{"compound": "MnNa4Ni3O8", "space_group": "C2/m, No. 12", "method": "r²SCAN+U", "minimum manganese–oxygen bond distance d_min [Å]": 1.91, "minimum nickel–oxygen bond distance d_min [Å]": 1.92, "minimum sodium–oxygen bond distance d_min [Å]": 2.23}
{"compound": "rock-salt GaN", "space_group": "Fm-3m", "method": "GFN1-xTB (tight binding)", "mean atomic volume [Å3/atom]": 11.0, "experiment": "GaN (P63mc): volume = 11.52 Å³/atom (diffraction)"}
{"compound": "Ra3CeInS6", "space_group": "R-3c", "method": "r²SCAN+rVV10", "minimum indium–sulfur bond distance d_min [Å]": 2.66, "minimum cerium–sulfur bond distance d_min [Å]": 2.86, "minimum radium–sulfur bond distance d_min [Å]": 3.25}
{"compound": "SbV2", "space_group": "I4/mmm, No. 139", "method": "r²SCAN", "shear modulus [GPa]": 54.6, "E-modulus [GPa]": 136, "Poisson ratio (ν)": 0.24, "ρ [g/cm³]": 6.79, "B [GPa]": 88.5, "universal elastic anisotropy (AU)": 0.55}
{"compound": "LiLaCl4", "space_group": "I41/a", "method": "r²SCAN+rVV10", "ΔHf [eV per atom]": -2.60}
{"compound": "EuCd2As2", "space_group": "P-3m1", "method": "r²SCAN+rVV10", "Pugh's ductility index (B/G)": 1.75, "longitudinal wave velocity [km s⁻¹]": 3.77, "shear sound velocity [km s⁻¹]": 2.14, "average acoustic velocity [km s⁻¹]": 2.38, "Debye temperature (ΘD) [K]": 244, "minimum phonon thermal conductivity [W/m-K]": 0.53}
{"compound": "cubic perovskite lanthanum iron oxide", "method": "AM05", "electronic DOS in a window of about ±0.2 eV centered on the Fermi energy [states/eV per atom]": 0.477, "degree of spin polarisation around EF [%]": -54.55, "largest on-site spin moment [Bohr magnetons]": 2.795, "experiment": "LaFeO3 (Pnma): ordered moment = 4.6 μB (for Fe)"}
{"compound": "TlSe-type InGaTe2", "space_group": "I4/mcm", "system": "electrons", "method": "r²SCAN + spin-orbit coupling", "remark": "The undoped crystal's own electrons and holes change the coefficient by 10 μV/K or more up to 10²⁰ per cm³ at 300 K, up to 10²⁰ at 600 K and up to 10²⁰ at 900 K, and the second set's often at heavier doping and lower temperature too. Those values hang on the overlap, and on giving electrons and holes the same relaxation time. r2SCAN can close a real gap. HSE06 gives these bands a gap of 0.05 eV", "Seebeck coefficient S at T = 300 K and doping concentration 1e+18 cm⁻³ [uV/K]": -16, "Seebeck coefficient S at T = 300 K and doping concentration 1e+19 cm⁻³ [uV/K]": -33, "Seebeck coefficient S at T = 300 K and doping concentration 1e+20 cm⁻³ [uV/K]": -93, "Seebeck coefficient S at T = 300 K and doping concentration 1e+21 cm⁻³ [uV/K]": -24}
{"compound": "Hg2MgTe3", "space_group": "I4/mmm, No. 139", "method": "PBEsol", "K0 [GPa]": 54}
{"compound": "CuAlSiTe4", "space_group": "I-4", "method": "HSE06+D3", "mean atomic volume [Å3/atom]": 27.2}
{"compound": "BaBr5SbSr3", "space_group": "Imm2, No. 44", "system": "(010) biaxial strain, ε = -2.4%", "method": "r²SCAN", "lowest optical phonon frequency at Γ (imaginary shown as negative) [cm-1]": 38.55, "average ε∞": 3.946, "n∞ (orientational average)": 1.986}
{"compound": "AsBeLi", "space_group": "P4/nmm, No. 129", "method": "r²SCAN", "ρ [g/cm³]": 3.48, "E_compound − E_competing phases [meV/atom]": -114, "experiment": "density = 3.41 g/cm³ (ZrSiS type, single crystal)"}
{"compound": "CoIn2Mg", "space_group": "Imm2, No. 44", "method": "r²SCAN", "average Bader volume per Mg atom [Å3]": 8.3, "average Bader volume per Co atom [Å3]": 19.5, "average Bader volume per In atom [Å3]": 27.0}
{"compound": "Ni5SbSc", "space_group": "P4/mmm, No. 123", "method": "r²SCAN", "interband contribution to ε2 at 3 eV": 13, "interband contribution to ε2 at 5 eV": 7.5}
{"compound": "AlInS2Se", "space_group": "Cmc21, No. 36", "method": "HSE06", "calculated energy gap [eV]": 2.79}
{"compound": "HfVTi2N4", "space_group": "Cmmm", "method": "PBEsol", "ΔHf [eV per atom]": -1.70}
{"compound": "amorphous Si40N35H25 at 2.355 g/cm³", "method": "r²SCAN+rVV10", "remark": "a learned potential made the glass; this method failed its lab check; its conductivities tend to be low", "κAF(100 K) [W/m-K]": 0.360, "κAF(150 K) [W/m-K]": 0.541, "κAF(200 K) [W/m-K]": 0.676, "κAF(250 K) [W/m-K]": 0.776, "κAF(400 K) [W/m-K]": 0.957, "κAF(500 K) [W/m-K]": 1.02}
{"compound": "CaCu2O4", "space_group": "Pmna, No. 53", "system": "T = 600 K", "method": "r²SCAN", "cutoff frequency for 50% of the phonon heat transport in 100 nm grains [cm-1]": 92, "cutoff frequency for 90% of the phonon heat transport in 100 nm grains [cm-1]": 281}
{"compound": "B10Ni19Tb3", "space_group": "C2/m, No. 12", "method": "r²SCAN", "ρλ figure of merit along the worst transport axis [×10⁻¹⁶ Ω m²]": 26.7}
{"compound": "a-Ge0.7Si0.3O2/4H-SiC", "method": "r²SCAN", "remark": "a learned potential made the glass", "insulator mass density ρ [g/cm³]": 3.104, "ε_inf (insulator)": 2.358}
{"compound": "MnNbO6V", "space_group": "Cm, No. 8", "system": "T = 300 K", "method": "r²SCAN+U", "ω at 50% κph accumulation [cm-1]": 81, "ω at 90% κph accumulation [cm-1]": 464}
{"compound": "TlInS2-III", "space_group": "P63/mmc", "system": "electrons", "method": "r²SCAN + spin-orbit coupling", "remark": "The undoped crystal's own electrons and holes change the coefficient by 10 μV/K or more up to 10¹⁸ per cm³ at 600 K and up to 10¹⁹ at 900 K, and the second set's often at heavier doping and lower temperature too. Those values hang on the gap, and on giving electrons and holes the same relaxation time. r2SCAN usually makes a gap too narrow. HSE06 gives these bands a gap of 0.82 eV", "highest power factor normalised by the relaxation time at 300 K [×10¹⁰ W/(m K² s)]": 4.8, "highest power factor normalised by the relaxation time at 600 K [×10¹⁰ W/(m K² s)]": 12, "highest power factor normalised by the relaxation time at 900 K [×10¹⁰ W/(m K² s)]": 27}
{"compound": "AlNbPd2", "space_group": "P4/mmm, No. 123", "method": "r²SCAN", "single-axis rms displacement u_rms (Pd, 0 K) [Å]": 0.036, "single-axis rms displacement u_rms (Nb, 0 K) [Å]": 0.036, "single-axis rms displacement u_rms (Al, 0 K) [Å]": 0.049}
{"compound": "CoSiTi", "space_group": "P63mc, No. 186", "method": "PBEsol", "ΔHf [eV per atom]": -0.80}
{"compound": "CoO6RhSr2", "space_group": "C2/m, No. 12", "method": "r²SCAN+U", "saturation magnetization [T]": 0.59, "spin polarization ratio at the Fermi level [%]": -100}
{"compound": "ReSiTc2", "space_group": "P4/mmm, No. 123", "method": "r²SCAN", "shear modulus [GPa]": 132, "E-modulus [GPa]": 348}
{"compound": "Mo5ScW4", "space_group": "P4/mmm, No. 123", "method": "r²SCAN", "ωp [eV]": 4.40, "r.m.s. Fermi speed [×10⁵ m/s]": 4.78, "bulk resistivity × electron mean free path [×10⁻¹⁶ Ω m²]": 13.3, "plasma frequency along the direction where it is lowest [eV]": 2.43, "maximum plasma frequency [eV]": 5.11, "resistivity × MFP along the best axis [×10⁻¹⁶ Ω m²]": 9.94}
{"compound": "Nd3Te4", "space_group": "I-43d, No. 220", "method": "LDA", "mean atomic volume [Å3/atom]": 28.7, "experiment": "volume = 29.95 Å³/atom (diffraction)"}
{"compound": "elpasolite Cs2F6NaSc", "space_group": "Fm-3m, No. 225", "system": "antisite Sc on the Na sublattice", "method": "r²SCAN with HSE06 band edges", "(2+/1+) charge transition level above the VBM [eV]": 7.05, "(2+/1+) charge transition level below the CBM [eV]": 2.40, "(1+/0) charge transition level above the VBM [eV]": 8.22, "(1+/0) charge transition level below the CBM [eV]": 1.22, "(0/1−) charge transition level above the VBM [eV]": 8.66, "(0/1−) charge transition level below the CBM [eV]": 0.78}
{"compound": "Ba4Bi3FeO12", "space_group": "Im-3m, No. 229", "method": "r²SCAN", "avg. spin mag. moment per Fe (own + induced) [Bohr magnetons]": 4.02}
{"compound": "C6H14N8O4", "space_group": "P21/c, No. 14", "method": "HSE06", "calculated energy gap [eV]": 4.25}
{"compound": "HfIrCu4", "space_group": "F-43m", "system": "193Ir Mössbauer spectrum", "method": "r²SCAN", "iridium isomer shift referenced to metallic iridium [mm/s]": -0.28, "Ir quadrupole splitting [mm/s]": 0.00}